Experimental results

formula, source, volume of the unit cell
"Na2MnP5O15 (P21/m, Z = 2, diffraction)", measured, "597.6 Å³, or 12.99 Å³ per atom"
"Th7Ni3 (Th7Fe3 type, P63mc, 20 atoms per cell, X-ray diffraction)", measured, "524.5 Å³, or 26.23 Å³ per atom"
"Rb3TlCl6 (P21/c, 40 atoms per cell, diffraction)", measured, "1254 Å³, or 31.35 Å³ per atom"
"Co2GeO4 (Fd-3m, 56 atoms per cell, powder X-ray diffraction)", measured, "578 Å³, or 10.32 Å³ per atom"